DFT results

compound & space group & system & experiment & method & remark & result \\
\hline
P2/c InTaO4(010) on Fd-3m C(100) & - & - & - & r²SCAN+rVV10 & - & work of separation W_sep 2.63 J/m²; closest atomic contact across the interface 1.42 Å; interface dipole potential step ΔV -1.48 eV \\
Sc6SbP2Se3 & C2/m & - & - & r2SCAN meta-GGA & - & plasma frequency ω_p 3.01 eV; RMS Fermi velocity 4.42 ×10⁵ m/s; electrical resistivity times electron MFP 25.6 ×10⁻¹⁶ Ω m²; min. plasma freq. 2.34 eV; maximum Drude plasma frequency 3.60 eV; product of resistivity and electron mean free path along the most favourable axis 18.7 ×10⁻¹⁶ Ω m² \\
WSe2 (tungsten diselenide) & P-6m2, no. 187 & under 2 GPa & WSe2 (P63/mmc) at ambient pressure: volume = 20.26 Å³/atom (diffraction) & r²SCAN+rVV10 & - & average volume per atom 20.5 A^3/atom \\
MgP4 (magnesium tetraphosphide) & P21/c, no. 14 & P vacancy (V_P), at (0.4, 0.61, 0.1) on a 4e lattice site & - & r²SCAN with HSE06 band edges & - & ZPL for capture of a valence-band hole (initial charge state 0) 0.63 eV; classical barrier height E_b for nonradiative h⁺ capture at q = 0 0.01 eV \\
Li2TiN2 & Ibca & (211) surface & - & r2SCAN meta-GGA & - & surface energy 1.77 J/m² \\
θ-aluminum oxide & - & neutral O vacancy (V_O) (on the site with bonds of Al 1.75, Al 1.87, Al 1.87 Å), q = 0 & - & HSE06 hybrid DFT & this method missed its lab check & energy of formation taking half the total energy of an isolated O2 molecule as the reference 6.77 eV \\
Sc2SiSe & P4/mmm, no. 123 & - & - & r2SCAN meta-GGA & - & average QTAIM atomic volume of Sc 11.4 Å^3; average QTAIM atomic volume of Si 30.3 Å^3; average QTAIM atomic volume of Se 28.4 Å^3 \\
Ruddlesden-Popper Ba2ZrS4 & - & K-on-Ba substitution (K_Ba) & - & DD-RSH-CAM & The perfect crystal gains by a distortion that a defect or a carrier set off in another calculation, so it is probably unstable at 0 K, and these numbers are for the undistorted form & ε(+/−) − E_v 0.93 eV; E_c − ε(+/−) 0.79 eV \\
Ba2Zn4GaAl3 & P-4m2, no. 115 & - & - & r2SCAN meta-GGA & - & elastic constant C11 100 GPa; elastic constant C12 13.2 GPa; elastic constant C13 39.8 GPa; elastic constant C33 79.1 GPa; elastic constant C44 37.9 GPa; elastic constant C66 26.4 GPa \\
Si2CN4 & Aea2, no. 41 & - & - & RS-DDH & - & theoretical smallest direct gap 6.965 eV \\
NiWN2 & P63/mmc & - & - & r2SCAN meta-GGA & - & maximum magnetic moment on an individual atom 1.37 μ_B; saturation magnetization 0.00 T; magnitude of the spin polarization at the Fermi level 0.00 %; min(E_non-FM) − E_FM -94 meV per magnetic atom \\
Ba3Ge6O12N2 & P-3, no. 147 & calculated at 300 K & - & r2SCAN meta-GGA & - & third-order anharmonic force in classically sampled thermal configurations as a percent of the harmonic force 16; Γ_4ph as a percentage of Γ_total for heat-carrying phonons 14; Wigner coherence term as a percentage of total κ_L 19 \\